Computed values

Crystal; Symmetry; Case; Functional; Calculated band gap [eV]; observed
WSe2; Pa-3; -; r²SCAN; 0.00; WSe2 (2H, P63/mmc): band gap = 1.3 eV (time-resolved ARPES)
Tl2HfBr6; P21/c; -; HSE06; 3.79; -
B2 CsBr; -; -; PBE0; 6.42; band gap = 7.3 eV
CoIr2Al3; P-3m1; -; LAK; 0.00; -
Nb5Fe9Be2Ga2; P-6m2; -; r²SCAN; 0.00; -
Rh3H8; Pm-3m; -; PBEsol; 0.00; -
KTi₂TaS₆; P3̄1m; -; r2SCAN+rVV10; 0.00; -
SiH₂; Pnma; -; r2SCAN+rVV10; 3.24; -
RhTeCl; Pmmn; -; HSE06; 0.00; RhTeCl (Cm): band gap = 0.7 eV (295 K, transmission EELS onset)
BaNb2O6; Amm2; -; HSE06; 3.60; BaNb2O6 (C2221): band gap = 3.84 eV (powder, diffuse reflectance)
CsGaOI₂; Pbcm; -; HSE06; 3.90; -
hexagonal La₂O₂S; P3̄m1; pressure: 2 GPa; HSE06@PBE; 4.46; -
NaBeSb; P6₃/mmc; -; HSE06; 1.49; -
TlYS2; P63/mmc; -; HSE06; 2.06; -
HgZnAs4; F222; -; HSE06 with spin-orbit coupling; 0.22; -
NaYS₂; R3̄m; -; HSE06; 3.27; NaYS2 (R-3m): band gap = 4.01 eV (doped, band edge in photoluminescence excitation)